{"formula": "rhombohedral CuBe3AlO5", "sg": "#160", "case": "temperature: 300", "xc": "Boltzmann equation in r2SCAN", "BTE-calculated mean phonon thermal conductivity κph at 300 K using the r²SCAN functional [W m⁻¹ K⁻¹]": 89.72, "lattice thermal conductivity along the least conductive direction at 300 K (BTE, r2SCAN) [W m⁻¹ K⁻¹]": 36.48, "lattice thermal conductivity anisotropy ratio κ_max/κ_min at 300 K (BTE, r2SCAN)": 3.19, "average relative linewidth ⟨Γ/ω⟩ at 300 K from the r2SCAN phonon Boltzmann equation [%]": 0.49, "wave-like tunneling fraction of the lattice thermal conductivity at 300 K from the Boltzmann transport equation with r2SCAN [%]": 0.20}
{"formula": "tetragonal Sc4HfAg3", "sg": "#123", "xc": "r²SCAN", "NN Sc–Ag separation [Å]": 2.95, "NN Sc–Hf separation [Å]": 3.18}
{"formula": "monoclinic Pb6S5", "sg": "#12", "xc": "r2SCAN+rVV10", "colour parameter L*": 70, "a* value": -3, "b*": -6, "C* value in CIELAB color space": 6}
{"formula": "monoclinic Bi3O5", "sg": "#12", "xc": "r²SCAN", "unscreened Drude plasma frequency ħω_p [eV]": 2.30, "minimum Drude plasma frequency over polarization directions [eV]": 0.25, "lowest-energy plasmon [eV]": 1.36, "interband threshold energy Eib [eV]": 1.42, "spectral width of the transmission window above the plasmon [eV]": 0.05, "solar-weighted absorptance of an optically thick sample [%]": 76}
{"formula": "tetragonal AgAlSiS4", "sg": "#82", "xc": "r²SCAN", "second-order elastic constant C16 [GPa]": -1.6}
{"formula": "monoclinic Bi2TeO6", "sg": "#14", "xc": "r²SCAN", "volume [A^3/atom]": 16.2}
{"formula": "triclinic Co3Cr3Sb2O16", "sg": "#1", "case": "121Sb Mössbauer resonance", "xc": "r²SCAN", "mean IS (vs. InSb) [mm/s]": 7.01}
{"formula": "triclinic K3LiMo3Se5", "sg": "#2", "xc": "r²SCAN", "volume [A^3/atom]": 25.0}
{"formula": "orthorhombic MgSb2", "sg": "#71", "xc": "r2SCAN+rVV10", "reflectance at 450 nm [%]": 65, "reflectance at 550 nm [%]": 63, "reflectance at 633 nm [%]": 64, "reflectance at 650 nm [%]": 64}
{"formula": "rhombohedral Ga6AlAsSb6", "sg": "#160", "case": "at 1 gigapascals", "xc": "PBEsol", "DOS within ~0.4 eV of EF [states/eV per atom]": 0.053}
{"formula": "tetragonal ordered BaHf0.5Ti0.5N2", "sg": "#99", "xc": "r²SCAN", "r.m.s. amplitude of thermal vibration of N along the c-axis at T = 298 K [Å]": 0.092, "rms displacement of N perpendicular to c at 298 K [Å]": 0.085}
{"formula": "orthorhombic Mg2AlTaN4", "sg": "#31", "case": "C incorporated on the N sublattice (site 3 of 3), 1 in every 16 substituted", "xc": "r²SCAN", "cell parameter a [Å]": 6.621, "lattice constant b [Å]": 5.857, "c [Å]": 5.144, "average bond length at the dopant site (4 nearest neighbors) [Å]": 2.110, "relative change in volume per atom [%]": 1.107}
{"formula": "B2 ScAg", "sg": "Pm-3m", "xc": "r²SCAN", "mean Sc on-site force constant [N/m]": 82, "mean Ag on-site force constant [N/m]": 44}
{"formula": "triclinic MgFe4(PO4)4", "sg": "#2", "xc": "r2SCAN+U", "electron effective mass along a [mₑ]": 9.4}
{"formula": "CdI2-type vanadium(IV) telluride", "xc": "optPBE-vdW", "net magnetization [μB/atom]": 0.29}
{"formula": "rock salt zinc monoxide", "sg": "#225", "xc": "r²SCAN", "volume [A^3/atom]": 9.7, "measured": "ZnO (P63mc): volume 11.90 Å³/atom (293 K, diffraction)"}
{"formula": "tetragonal MnFe2Ni", "sg": "#139", "xc": "r²SCAN", "volume [A^3/atom]": 11.7}
{"formula": "trigonal Sn3Pt2S8Se2", "sg": "#156", "case": "uniaxial [11-20] strain of -1%", "xc": "r2SCAN+D3(BJ)", "volume [A^3/atom]": 21.8}
{"formula": "triclinic C15H19AgBrN3O", "sg": "#2", "xc": "r2SCAN + spin-orbit coupling", "spin splitting ΔEVB [meV]": 0.00, "valence-band spin-splitting coefficient α [eV Å]": 0.00, "energy separation of the spin-split conduction bands [meV]": 0.00, "spin-splitting strength α in the conduction band [eV Å]": 0.00}
{"formula": "Ag2PdO2", "sg": "Immm", "xc": "r²SCAN", "second-order elastic constant C44 [GPa]": 9.0, "second-order elastic constant C55 [GPa]": 11.1, "second-order elastic constant C66 [GPa]": 10.0}
{"formula": "NaMoO(P2O7)", "sg": "P212121", "xc": "r2SCAN+U", "Vzz at the Na nucleus [×10²¹ V/m²]": 0.81, "EFG asymmetry parameter η at the Na site": 0.82, "Na quadrupolar coupling magnitude [MHz]": 2.03, "maximum sodium nuclear quadrupole resonance (NQR) frequency [MHz]": 1.12, "Vzz at the Mo nucleus [×10²¹ V/m²]": -0.78, "EFG asymmetry parameter η at the Mo site": 0.88}
{"formula": "tetragonal ytterbium nickel borocarbide (YbNi2B2C)", "sg": "#139", "case": "(001) facet, terminated by B over 2 Ni and, on the other side, terminated by YbC over B", "xc": "r²SCAN", "mean surface excess energy per unit area [J/m2]": 2.24, "average isotropic surface stress (positive = tensile) [N/m]": 0.2}
{"formula": "CoPd4Ag", "sg": "P4/mmm", "xc": "r²SCAN", "volume [A^3/atom]": 14.7}
{"formula": "β-Ga0.75Al1.25O3/β-Ga0.5Al1.5O3, coherently strained to (−201)-oriented β-Ga0.5Al1.5O3", "xc": "a dielectric-dependent hybrid + spin-orbit coupling", "remark": "this method failed a lab check: barrier for holes", "ΔEv (β-Ga0.75Al1.25O3 relative to β-Ga0.5Al1.5O3) [eV]": 0.104}